Y2Fe2In in Cmmm, -0.8% biaxial strain in the (010) plane | r²SCAN | maximum first-shell bond length around iron 2.090 Å | lattice strain perpendicular to the (010) planes 0.823 %
Eu4Cd2TlPb in P4/mmm | r²SCAN | mean Bader effective charge QB of Eu 1.18 e | mean Bader effective charge QB of Cd -0.87 e | mean Bader effective charge QB of Tl -1.41 e | mean Bader effective charge QB of Pb -1.56 e
RbNaPbO₃ in C2/c | r²SCAN | energy offset between the first and second valence bands 0.00 eV
Mn₃GeC in Pm3̄m | PBEsol+DMFT at 600 K with a fixed double counting | spectral weight on magnetic ions normalised to the total at the poorer edge of the DMFT energy gap, assigned 0 if there is no gap or a broad band sets it 0.00 % | mean long-time local moment on manganese in dynamical mean-field theory 2.58 μ_B
Sr2CrPaS6 in P21/c | r²SCAN | E_hull 0.0 meV atom⁻¹ | cohesive energy (E_coh) 5.00 eV per atom | ρ_calc 4.62 g/cm^3 | E_form (SOC) -1.890 eV per atom
Sc₂CuSi₂ in C2/m | r²SCAN | volume per atom 16.5 Å³/atom
AgPd(IO3)3 in P-1 | HSEsol | volume per atom 15.4 Å³/atom [expt.: volume 15.61 Å³/atom (173 K, diffraction)]
Hf₂RuRh in Fm3̄m | r²SCAN | real part of the relative permittivity at 633 nm 0.83 | ε2 at 633 nm 13
BaCuIrO₆ in C2 | HSE06 | highest Ir on-site moment magnitude within atom-centered spheres 0.66 μ_B | highest O on-site moment magnitude within atom-centered spheres 0.17 μ_B
InRhO3 in R-3c, random alloy | r²SCAN | energy of mixing 50.6 meV atom⁻¹ | Ω (regular solution model) 0.506 eV per shared site | ρ_calc 7.58 g/cm^3 | unit-cell volume increase over the Vegard value 0.1 %
C₆H₁₀INPbS₂ in P1̄ | HSE06+D3 | unit-cell parameter a 4.520 Å | lattice parameter b 11.39 Å | unit-cell parameter c 11.45 Å | ρ_calc 3.061 g/cm^3 | mean NN distance 1.347 Å
Al₇BN₈ in Cm, neutral vacancy on the N sublattice, 4b site (0.07, 0.27, 0.52), under N-rich conditions | r²SCAN | formation energy of the unrelaxed defect 5.89 eV | net moment change 1 μ_B